Calculated properties

Crystal & Space group & System & Theory & Remark & Result & experiment \\
\hline
ordered CdTe$_{0.75}$Se$_{0.25}$ & Pmm2, orthorhombic & Se vacancy & DD-RSH-CAM & further charges may be stable & (0/2+) CTL above the VBM 1.03 eV; (0/2+) CTL below the CBM 0.75 eV & - \\
CaLa$_2$YS$_4$ & P2/m, monoclinic & - & r2SCAN & - & ΔE$_f$ -2.37 eV per atom & - \\
LuAG (Lu$_3$Al$_5$O$_{12}$) & - & F incorporated on the O sublattice, growth conditions giving the lowest defect formation energy & r2SCAN with HSE06 band edges & further charges may be stable & ΔE$_f$(q = +1) with the Fermi energy at the VBM -3.88 eV; ΔE$_f$(q = -1) with the Fermi energy at the VBM 8.99 eV & - \\
Yb$_2$CuWO$_6$ & C2/m, monoclinic & - & r2SCAN+U & - & ΔE$_f$ -2.57 eV per atom & - \\
PbBi$_2$O$_6$ & P4$_2$/mnm, tetragonal & - & r2SCAN & - & cell volume per atom 14.9 Å³ per atom & - \\
Pd7Bi & Fm-3m & - & r2SCAN & - & shear modulus of elasticity 30.3 GPa; elastic modulus 85.6 GPa; Poisson's ratio ν 0.41; crystallographic density D$_x$ 12.4 g/cc; inverse volume compressibility 164 GPa; universal elastic anisotropy (A$_U$) 3.7 & - \\
Y3Cu2Ag4 & C2/m & - & r2SCAN & - & (ρλ)_max (worst transport axis) 24.4 ×10⁻¹⁶ Ω m² & - \\
SrPtAl & P4/nmm & - & r2SCAN & - & DOS at E$_F$ with SOC 0.60 per eV per atom & - \\
La$_3$Pt$_7$Ga$_4$ & C2/m, monoclinic & - & r2SCAN & - & Re ε$_r$ at 633 nm wavelength 1.1; absorptive part ε$_2$ of the complex permittivity for 633 nm light 19 & - \\
Zn$_3$N$_2$ & C2/m, monoclinic & - & HSEsol & doubtful & computed minimum direct band gap 0.863 eV & Zn3N2 (anti-bixbyite, Ia-3): optical gap 1.49 eV (direct; sputtered polycrystalline film with about 5 at.% oxygen, Tauc plot) \\
BaLa2Cu & P4mm & - & PET-MAD-S 1.6 (machine-learned potential) & - & minimum optical phonon frequency ω$_{min}$ at the Γ point (imaginary modes negative) 40.47 cm^-1 & - \\
YMnIn & C2/m, monoclinic & - & PET-OMat-S (machine-learned potential) & - & minimum optical phonon frequency ω$_{min}$ at the Γ point (imaginary modes negative) 67.67 cm^-1 & - \\
Eu$_2$ZnIn$_3$ & Cm, monoclinic & - & HSE06 & - & cell volume per atom 27.7 Å³ per atom & - \\
AlH3 & R-3c & - & r2SCAN & - & bulk modulus 38 GPa & bulk modulus 40 GPa (synchrotron powder XRD under pressure) \\
C$_{18}$H$_{16}$O$_6$ & P$\bar{1}$, triclinic & - & r2SCAN+rVV10 & - & number of 2p electrons per carbon atom in filled states 2.6; C 2p-band center vs. VBM (occupied states) -5.51 eV; number of 1s electrons per hydrogen atom in filled states 0.7; H 1s-band center vs. VBM (occupied states) -5.67 eV; number of 2p electrons per oxygen atom in filled states 4.3; O 2p-band center vs. VBM (occupied states) -4.45 eV & - \\
NbFe3Ga2 & C2/m & - & r2SCAN & - & d$_{NN}$(Fe–Ga) 2.49 Å; d$_{NN}$(Nb–Fe) 2.57 Å & - \\